First-principles data

formula  space group  case  functional  remark  enthalpy of formation [eV atom⁻¹]  lab value
CuAl0.25Ga0.75Te2  I-42d  random alloy  r2SCAN+rVV10  -  -0.3  -
Cu2 Mg1 S2 Si1 Te2  Fmm2  -  DFT-PBEsol  -  -0.4  -
Au3 Ba8 Pt2  C2/m  -  DFT-r2SCAN  -  -0.7  -
Ba1 Cu1 Ni1 Zn1  R3m  -  DFT-r2SCAN  -  -0.1  -
Al2 As4 In3 N1  R3m  -  DFT-HSE06  -  -0.2  -
Hg8 S3 Se1 Te4  C2  -  DFT-HSE06  doubtful: it includes the strain energy of another functional's geometry  -0.2  -
Ag3Bi4S8  C2/m  -  DFT-r2SCAN  -  -0.2  -
pyrochlore Nd<sub>2</sub>Sn<sub>2</sub>O<sub>7</sub>  -  -  DFT-r2SCAN  -  -2.8  formation enthalpy -3061 kJ/mol, or -2.884 eV/atom (drop solution calorimetry with the oxides' enthalpies)